Measured properties

[experimental] C10H4F2O2S (Pnma, Z = 4, 120 K, diffraction): cell volume V = 852.5 Å³
[experimental] FeBiO3 (R3c, hexagonal axes, 30 atoms per cell, 295 K, diffraction): cell volume V = 374 Å³
[experimental] K2NaNiF6 (cubic elpasolite, Fm-3m, Z = 4): cell volume V = 553.6 Å³
[experimental] Sc2Co12P7 (P-6, 21 atoms per cell, X-ray diffraction): cell volume V = 246.2 Å³
[experimental] BaZrO3 (cubic perovskite, Pm-3m, 5 atoms per cell, 298 K, X-ray diffraction): cell volume V = 73.61 Å³
[experimental] Na4CoO3 (Cc, 32 atoms per cell, diffraction): cell volume V = 469.5 Å³
[experimental] Eu2Nb5O9 (P4/mmm, Z = 1, X-ray diffraction): cell volume V = 206.1 Å³
[experimental] Mn3Cr2Ge3O12 (garnet, Ia-3d, Z = 8): cell volume V = 1749 Å³
[experimental] TaB2 (hexagonal, P6/mmm, 3 atoms per cell): cell volume V = 27.46 Å³
[experimental] Ru (hcp, P63/mmc, 2 atoms per cell): cell volume V = 26.95 Å³
[experimental] SnBi2Te4 (R-3m, hexagonal axes, 21 atoms per cell, 300 K, powder XRD): cell volume V = 697.2 Å³
[experimental] LiMn2O4 (spinel, Fd-3m, 56 atoms per cell): cell volume V = 560.1 Å³
[experimental] C2H7O3N7 (Fdd2, 304 atoms per cell, 293 K, diffraction): cell volume V = 3126 Å³
[experimental] ScCuO2 (P63/mmc, Z = 2, 250 K, diffraction): cell volume V = 102.3 Å³
[experimental] TlF3 (Pnma, Z = 4, diffraction): cell volume V = 198.5 Å³
[experimental] RhS2 (Pa-3, Z = 4, diffraction): cell volume V = 172.8 Å³
[experimental] CeCu2Si2 (ThCr2Si2 type, I4/mmm, 10 atoms per cell, polycrystal, sample with 2000 ppm Fe, X-ray Guinier powder): cell volume V = 166.9 Å³
[experimental] MoFe2 (C14, P63/mmc, 12 atoms per cell): cell volume V = 149.6 Å³
[experimental] MnO (Fm-3m, 8 atoms per cell, polycrystal, X-ray diffraction): cell volume V = 87.71 Å³
[experimental] AgH3C5O3 (P21/c, Z = 4, 293 K, diffraction): cell volume V = 521.6 Å³
[experimental] Y3Fe5O12 (R-3, hexagonal axes, Z = 12, diffraction): cell volume V = 2830 Å³
[experimental] Bi2WO6 (Pca21, Z = 4, 296 K, diffraction): cell volume V = 487.2 Å³
[experimental] MnGaNi2 (Fm-3m, 16 atoms per cell, polycrystal, 295 K, powder X-ray diffraction): cell volume V = 197.5 Å³
[experimental] Sm2Zr2O7 (Fd-3m, Z = 8): cell volume V = 1188 Å³
[experimental] AsPO4 (Pnma, Z = 4, diffraction): cell volume V = 305.1 Å³
[experimental] Li2Te (Fm-3m, Z = 4, diffraction): cell volume V = 275.1 Å³
[experimental] BaYCo2O5 (P4/mmm, Z = 1, diffraction): cell volume V = 113.5 Å³
[experimental] BaMn2O3 (orthorhombic high-temperature phase, Immm, Z = 2, 300 K, Immm setting, neutron powder diffraction): cell volume V = 171 Å³
[experimental] CsTe (Pbam, 8 atoms per cell, Rietveld refinement of powder diffraction data): cell volume V = 353.5 Å³
[experimental] KGdP4O12 (P21/c, 72 atoms per cell, 293 K, diffraction): cell volume V = 975.9 Å³
[experimental] Ag3Sn2Ge3P6 (I-43m, 56 atoms per cell, diffraction): cell volume V = 1135 Å³
[experimental] Cu2Te (high-temperature fcc, Fm-3m, 12 atoms per cell, 913 K, sample with 35 at.% Te, X-ray diffraction): cell volume V = 228.1 Å³